DFT results

crystal, space group, system, experiment, method, atomic volume [Å³ per atom]
tetragonal Ir₂Pt, "I4/mmm, tetragonal", -, -, PET-MAD-S 1.6 (machine-learned potential), 14.6
Hf3Pd, Pm-3n, -, -, SCAN+rVV10, 19.0
monoclinic NbSe₂, "C2/m, monoclinic", -, NbSe2 (P-6m2): volume 21.56 Å³/atom (diffraction), r²SCAN+D3(BJ), 21.8
triclinic Rb₂BaZn₂S₄, "P-1, triclinic", "P-1-type order, 25% pairs of dissimilar atoms", -, PET-MAD-S 1.6 (machine-learned potential), 29.2
Pb6Se5S, C2/m, -, -, r²SCAN+rVV10, 28.5
orthorhombic Zr₃AsN, "Cmcm, orthorhombic", -, -, DFT-r2SCAN, 16.7
Ba4GeI4, C2/m, -, -, r²SCAN+rVV10, 46.7
orthorhombic MgP₂, "Pna2₁, orthorhombic", -, -, DFT-r2SCAN, 23.1
rhombohedral BaCu₄P₂, "R-3m, rhombohedral", -, -, DFT-r2SCAN, 16.6
tetragonal YZrIn, "I4mm, tetragonal", -, -, HISS, 25.6
ZnFe3O(PO4)3, P21/m, -, -, r²SCAN+U, 11.6
tetragonal NiPt, "P4/nmm, tetragonal", -, -, DFT-r2SCAN, 13.1
orthorhombic Ti₂ZnO, "Cmcm, orthorhombic", -, -, SevenNet-0 (machine-learned potential), 12.6
rhombohedral Bi₂Te₂S, "R3m, rhombohedral", -, Bi2Te2S (R-3m): volume 32.29 Å³/atom (diffraction), r²SCAN+rVV10, 31.7
rhombohedral Zn₂In₂S₅, "R3m, rhombohedral", -, volume 22.00 Å³/atom (diffraction), DFT-HSE06, 22.3
tetragonal Ag₂CuPbSe₄, "I-4, tetragonal", -, -, DFT-PBEsol, 25.4
orthorhombic Li₂SbBr₆, "Pnnm, orthorhombic", -, -, r²SCAN+rVV10, 27.0
rhombohedral V₂S₃, "R-3c, rhombohedral", -, -, DFT-PBEsol, 15.1
RbNa2H3, Immm, -, -, DFT-r2SCAN, 18.3
tetragonal TaNiAl₂, "P4/mmm, tetragonal", -, -, r²SCAN+rVV10, 14.0
rhombohedral MgGeN₂, "R3m, rhombohedral", "(10-10) biaxial strain, ε = +2%", -, DFT-PBEsol, 12.3
ScTaFe4Al2, P4/mmm, -, -, DFT-r2SCAN, 14.0
hexagonal TmPdZn, "P-62m, hexagonal", -, -, DFT-r2SCAN, 18.7
PdHf8C4Br8, P3m1, -, -, DFT-PBEsol, 19.8